Q: What conventional cell volume has been measured for H7C6ClO3 (Pnma, 68 atoms per cell, 213 K, diffraction)?
A: 713.9 Å³.

Q: What conventional cell volume has been measured for Cs3As7 (Pbca, Z = 8, diffraction)?
A: 2958 Å³.